Computed values

La₄N₂S₃ (C2/c), at 300 K / DFT-r2SCAN / a-axis phonon thermal conductivity κ_ph: 1.8 W/mK / κ_L,b: 1.9 W/mK / lattice thermal conductivity along [001]: 1.8 W/mK
Li₄Be₃(PO₄)₃Cl sodalite, at 600 K / DFT-r2SCAN / phonon thermal conductivity: 6.8 W/mK / lattice thermal conductivity κ_l in the absence of isotopic disorder: 6.8 W/mK / κ_lat (grain size 100 nm): 4.4 W/mK / lattice heat diffusivity: 2.2 mm²/s / heat capacity at constant volume (C_v): 3.15 MJ/(m³ K) / heat-capacity-weighted anharmonic linewidth (% of frequency): 2.5
GeO (P212121), at 600 K / DFT-r2SCAN / phonon thermal conductivity: 1.5 W/mK / lattice thermal conductivity κ_l in the absence of isotopic disorder: 1.5 W/mK / κ_lat (grain size 100 nm): 1.3 W/mK / lattice heat diffusivity: 0.58 mm²/s / heat capacity at constant volume (C_v): 2.55 MJ/(m³ K) / heat-capacity-weighted anharmonic linewidth (% of frequency): 6.4
PtCr₂O₆ (Pnnm), at 300 K / r2SCAN+U / a-axis phonon thermal conductivity κ_ph: 18 W/mK / κ_L,b: 36 W/mK / lattice thermal conductivity along [001]: 31 W/mK
Zn₄MnSe₄S (Imm2), at 300 K / DFT-r2SCAN / a-axis phonon thermal conductivity κ_ph: 14 W/mK / κ_L,b: 11 W/mK / lattice thermal conductivity along [001]: 13 W/mK
YAuO₃ (P2₁/m), at 600 K / DFT-r2SCAN / a-axis phonon thermal conductivity κ_ph: 4.7 W/mK / κ_L,b: 9.2 W/mK / lattice thermal conductivity along [001]: 7.1 W/mK
BeCdSn2As4 (I-42m), at 300 K / r2SCAN+rVV10 / a-axis phonon thermal conductivity κ_ph: 15 W/mK / κ_L,b: 15 W/mK / lattice thermal conductivity along [001]: 12 W/mK
CuMg2(PO4)2 (P-1), at 600 K / DFT-r2SCAN / a-axis phonon thermal conductivity κ_ph: 7.1 W/mK / κ_L,b: 5.9 W/mK / lattice thermal conductivity along [001]: 5.1 W/mK
Na3Fe(PO4)2 (C2/c), at 300 K / r2SCAN+U / phonon thermal conductivity: 1.9 W/mK / lattice thermal conductivity κ_l in the absence of isotopic disorder: 1.9 W/mK / κ_lat (grain size 100 nm): 1.7 W/mK / lattice heat diffusivity: 0.73 mm²/s / heat capacity at constant volume (C_v): 2.60 MJ/(m³ K) / heat-capacity-weighted anharmonic linewidth (% of frequency): 4.1
pentavanadium octasulfide (C2/m), at 300 K / DFT-r2SCAN / phonon thermal conductivity: 6.8 W/mK / lattice thermal conductivity κ_l in the absence of isotopic disorder: 6.8 W/mK / κ_lat (grain size 100 nm): 4.3 W/mK / lattice heat diffusivity: 3.3 mm²/s / heat capacity at constant volume (C_v): 2.09 MJ/(m³ K) / heat-capacity-weighted anharmonic linewidth (% of frequency): 1.1
CaCuGeO₄·H₂O (P2₁/c), at 600 K / DFT-r2SCAN / a-axis phonon thermal conductivity κ_ph: 2.7 W/mK / κ_L,b: 2.8 W/mK / lattice thermal conductivity along [001]: 2.7 W/mK
MgHg2S3 (Cmc21), at 300 K / r2SCAN+rVV10 / a-axis phonon thermal conductivity κ_ph: 0.52 W/mK / κ_L,b: 0.59 W/mK / lattice thermal conductivity along [001]: 0.84 W/mK
K3PuO4(OH)2·2H2O (P21/c), at 300 K / DFT-r2SCAN / a-axis phonon thermal conductivity κ_ph: 1.0 W/mK / κ_L,b: 0.96 W/mK / lattice thermal conductivity along [001]: 1.1 W/mK
Mg₂ZnO₃ (Cc), at 300 K / DFT-r2SCAN / a-axis phonon thermal conductivity κ_ph: 29 W/mK / κ_L,b: 24 W/mK / lattice thermal conductivity along [001]: 31 W/mK
BaLa₂In₂O₇ (P4₂/mnm), at 300 K / DFT-r2SCAN / a-axis phonon thermal conductivity κ_ph: 2.4 W/mK / κ_L,b: 2.4 W/mK / lattice thermal conductivity along [001]: 2.1 W/mK
yttrium cobaltite (Pnma), at 600 K / r2SCAN+U / phonon thermal conductivity: 5.1 W/mK / lattice thermal conductivity κ_l in the absence of isotopic disorder: 5.1 W/mK / κ_lat (grain size 100 nm): 3.9 W/mK / lattice heat diffusivity: 1.4 mm²/s / heat capacity at constant volume (C_v): 3.73 MJ/(m³ K) / heat-capacity-weighted anharmonic linewidth (% of frequency): 2.7
Ho₂ZnS₄ (Pnma), at 600 K / DFT-r2SCAN / a-axis phonon thermal conductivity κ_ph: 1.6 W/mK / κ_L,b: 2.3 W/mK / lattice thermal conductivity along [001]: 2.1 W/mK
Gd11Y5O24 (C2), at 600 K / DFT-r2SCAN / a-axis phonon thermal conductivity κ_ph: 4.6 W/mK / κ_L,b: 4.8 W/mK / lattice thermal conductivity along [001]: 4.8 W/mK
NaGaSi₂O₆ (C2/c), at 300 K / DFT-r2SCAN / a-axis phonon thermal conductivity κ_ph: 5.6 W/mK / κ_L,b: 5.8 W/mK / lattice thermal conductivity along [001]: 8.9 W/mK
sodium metaborate (R-3c), at 300 K / DFT-r2SCAN / phonon thermal conductivity: 1.2 W/mK / κ_lat (grain size 100 nm): 1.2 W/mK / lattice heat diffusivity: 0.50 mm²/s / heat capacity at constant volume (C_v): 2.49 MJ/(m³ K)
FeAlTeO₆ (P-31c), at 300 K / r2SCAN+U / phonon thermal conductivity: 12 W/mK / lattice thermal conductivity κ_l in the absence of isotopic disorder: 12 W/mK / κ_lat (grain size 100 nm): 7.6 W/mK / lattice heat diffusivity: 4.3 mm²/s / heat capacity at constant volume (C_v): 2.82 MJ/(m³ K) / heat-capacity-weighted anharmonic linewidth (% of frequency): 0.98
Li2ThP2 (P-3m1), at 300 K / DFT-r2SCAN / phonon thermal conductivity: 7.5 W/mK / lattice thermal conductivity κ_l in the absence of isotopic disorder: 7.5 W/mK / κ_lat (grain size 100 nm): 4.1 W/mK / lattice heat diffusivity: 4.2 mm²/s / heat capacity at constant volume (C_v): 1.76 MJ/(m³ K) / heat-capacity-weighted anharmonic linewidth (% of frequency): 1.7
gallium telluride (R-3m), at 300 K / r2SCAN+rVV10 / a-axis phonon thermal conductivity κ_ph: 14 W/mK / κ_L,b: 14 W/mK / lattice thermal conductivity along [001]: 1.6 W/mK [expt.: GaTe (C2/m): thermal conductivity = 8 W/(m K) (single crystal, 300 K, laser flash)]
Ca₂InRuO₆ (P2₁/c), at 600 K / DFT-r2SCAN / phonon thermal conductivity: 2.7 W/mK / lattice thermal conductivity κ_l in the absence of isotopic disorder: 2.7 W/mK / κ_lat (grain size 100 nm): 2.3 W/mK / lattice heat diffusivity: 0.85 mm²/s / heat capacity at constant volume (C_v): 3.20 MJ/(m³ K) / heat-capacity-weighted anharmonic linewidth (% of frequency): 5.3
BaLaAlO₄ (P2₁2₁2₁), at 600 K / DFT-r2SCAN / phonon thermal conductivity: 1.4 W/mK / lattice thermal conductivity κ_l in the absence of isotopic disorder: 1.4 W/mK / κ_lat (grain size 100 nm): 1.3 W/mK / lattice heat diffusivity: 0.54 mm²/s / heat capacity at constant volume (C_v): 2.59 MJ/(m³ K) / heat-capacity-weighted anharmonic linewidth (% of frequency): 5.8
Ga₄SnSb₂Se (I-42m), at 600 K / r2SCAN+rVV10 / a-axis phonon thermal conductivity κ_ph: 5.2 W/mK / κ_L,b: 5.2 W/mK / lattice thermal conductivity along [001]: 4.3 W/mK
CdInSbSe (R3m), at 300 K / r2SCAN+rVV10 / phonon thermal conductivity: 6.0 W/mK / lattice thermal conductivity κ_l in the absence of isotopic disorder: 6.1 W/mK / κ_lat (grain size 100 nm): 2.9 W/mK / lattice heat diffusivity: 4.8 mm²/s / heat capacity at constant volume (C_v): 1.26 MJ/(m³ K) / heat-capacity-weighted anharmonic linewidth (% of frequency): 2.3
scheelite-type CaMoO4 (I41/a), at 600 K / DFT-r2SCAN / a-axis phonon thermal conductivity κ_ph: 2.1 W/mK / κ_L,b: 2.1 W/mK / lattice thermal conductivity along [001]: 2.0 W/mK
MnInGaS4 (R3m), at 600 K / r2SCAN+rVV10 (remark: metallic, and in good metals electrons carry most of the heat; the lattice part leaves out scattering by electrons, so may be too high) / phonon thermal conductivity: 2.1 W/mK / lattice thermal conductivity κ_l in the absence of isotopic disorder: 2.2 W/mK / κ_lat (grain size 100 nm): 1.7 W/mK / lattice heat diffusivity: 1.1 mm²/s / heat capacity at constant volume (C_v): 1.87 MJ/(m³ K) / heat-capacity-weighted anharmonic linewidth (% of frequency): 5.6
BaTb₂NiO₅ (Immm), at 300 K / r2SCAN+U / phonon thermal conductivity: 3.3 W/mK / lattice thermal conductivity κ_l in the absence of isotopic disorder: 3.3 W/mK / κ_lat (grain size 100 nm): 2.7 W/mK / lattice heat diffusivity: 1.3 mm²/s / heat capacity at constant volume (C_v): 2.52 MJ/(m³ K) / heat-capacity-weighted anharmonic linewidth (% of frequency): 4.5
Bi₂Mg₄O₉ (P-3c1), at 300 K / DFT-r2SCAN / phonon thermal conductivity: 8.0 W/mK / lattice thermal conductivity κ_l in the absence of isotopic disorder: 8.1 W/mK / κ_lat (grain size 100 nm): 4.2 W/mK / lattice heat diffusivity: 2.9 mm²/s / heat capacity at constant volume (C_v): 2.76 MJ/(m³ K) / heat-capacity-weighted anharmonic linewidth (% of frequency): 1.3
zinc tantalate (P321), at 300 K / DFT-r2SCAN / phonon thermal conductivity: 5.0 W/mK / lattice thermal conductivity κ_l in the absence of isotopic disorder: 5.0 W/mK / κ_lat (grain size 100 nm): 3.3 W/mK / lattice heat diffusivity: 1.8 mm²/s / heat capacity at constant volume (C_v): 2.84 MJ/(m³ K) / heat-capacity-weighted anharmonic linewidth (% of frequency): 2.6